| crystal | symmetry | case | theory | remark | result | expt. |
|---|---|---|---|---|---|---|
| CsNa3Pb4Cl12 | Im-3 | - | r2SCAN+rVV10 | - | band centre from the valence band top (filled shells, Cl 3p) -2.49 eV | - |
| BiNi5Si | P4/mmm, #123 | - | r²SCAN | - | volume 12.9 Å³/atom | - |
| Ag3O4V | C2/c, #15 | - | r²SCAN | - | shear modulus 13.3 GPa; Young's modulus 37.5 GPa; Poisson ratio 0.41; density 6.30 g/cm³; hydrostatic bulk modulus 62.5 GPa; universal anisotropy index 1.6 | - |
| BaBiSn | Immm, #71 | - | r2SCAN+rVV10 | - | field gradient Vzz (Ba) 1.04 ×10²¹ V/m²; field gradient's asymmetry (Ba) 0.05; quadrupole coupling size (Ba) 5.93 MHz; highest NQR line (Ba) 2.97 MHz; field gradient Vzz (Sn) -10.3 ×10²¹ V/m²; field gradient's asymmetry (Sn) 0.84 | - |
| AlCu2 | - | film, in (001) orientation,, ≈11 Å thick, Al → Sn substitution at the outermost Al sites | HSE | - | calculated band gap 0.00 eV | - |
| KF·2H2O | Pmc2_1, #26 | - | r2SCAN+rVV10 and r2SCAN | - | strongest Raman line 3530 cm-1; strongest Raman line percent of area 45; strongest Raman line efficiency 41 ×10⁻⁹ per cm per sr; total Raman efficiency 91 ×10⁻⁹ per cm per sr; mean electronic permittivity 1.91 | - |
| AgCa3Si3 | C2/m, #12 | - | r²SCAN | - | resistivity times mean free path along worst axis 185 ×10⁻¹⁶ Ω m² | - |
| Ag5Au4Sn | C2/m, #12 | - | r²SCAN | - | mean interband ε2 from 800 to 2500 nm 38 | - |
| F7Fr3Rh | P4/mbm, #127 | - | r²SCAN | - | mean Bader basin volume (Fr) 38.9 Å³; mean Bader basin volume (Rh) 10.3 Å³; mean Bader basin volume (F) 15.7 Å³ | - |
| FrGa3 | I-4m2, #119 | - | r²SCAN | - | distance to the next valence band 0.42 eV | - |
| L10 CuNi | P4/mmm, #123 | - | r²SCAN | - | daylight through a 10 nm film 26 %; width of hyperbolic range 0.00 eV; mean interband ε2 from 800 to 2500 nm 30 | - |
| Pt8Ag | I4/mmm | on the lattice of Fe8Ag | GGA-PBEsol | - | density of states within about 0.2 eV of the Fermi level 0.656 states/eV per atom | - |
| InPdY2 | P4/mmm, #123 | - | r²SCAN | - | electrons per atom (filled shells, In 5p) 2.4; band centre from the Fermi level (filled shells, In 5p) -2.09 eV | - |
| Tl2PtU3O12 | R-3m | - | r²SCAN | - | formation energy -2.40 eV/atom | - |
| Ac2Cs2Se6Zr | C2/m, #12 | Cs vacancy defect, at the chemical potential limit most favorable to the defect | r2SCAN+rVV10 with HSE06 band edges | further charges may be stable | formation energy with Fermi level at valence band top (charge +1) 1.27 eV; formation energy with Fermi level at valence band top (charge 0) 1.52 eV; formation energy with Fermi level at valence band top (charge -1) 2.06 eV | - |
| PdSe2Tl2(100) slab | Pbam, #55 | Se-terminated, with Tl beneath | r2SCAN+rVV10 | - | outer atoms move out from slab middle (Se) -0.07 Å | - |
| A15 Mo3Os | Pm-3n, #223 | - | PBEsol+SOC | - | resistivity at 300 K 74.0 μΩ cm | - |
| defect chalcopyrite HgIn2Se4 | - | - | r2SCAN+D4 | - | calculated least direct gap 1.05 eV | band gap 1.45 eV |
| ScN(100) (Fm-3m) on SrSe(100) (Fm-3m) | - | - | r2SCAN+rVV10 | - | work of separation 0.504 J/m²; shortest distance across 3.02 Å; interface dipole -0.207 eV | - |
| GeHfNi | P-62m, #189 | - | GGA-PBEsol | - | formation energy -0.76 eV/atom | - |
| InLaPt4 | Cmmm, #65 | - | r²SCAN | - | density 14.60 g/cm³; mean distance to the nearest neighbour 2.783 Å; lattice constant a 5.571 Å; lattice constant b 9.351 Å; lattice constant c 4.515 Å; mean distance from the Pt site to its first shell of neighbours 2.878 Å | - |
| Ga3Nb2Zn3 | Fmmm, #69 | - | r²SCAN | - | formation energy -0.29 eV/atom | - |
| CuMgRhO4 | Imma | at 300 K | r²SCAN | - | lattice thermal conductivity within one 100 nm grain (a) 8.4 W/(m K); lattice thermal conductivity within one 100 nm grain (b) 12 W/(m K); lattice thermal conductivity within one 100 nm grain (c) 8.3 W/(m K) | - |
| MnTe3Th | Cmcm, #63 | - | r2SCAN+rVV10 | - | hole mass (along c) 0.18 m_e; hole mass (along a) 0.59 m_e; hole mass (along b) 0.61 m_e | - |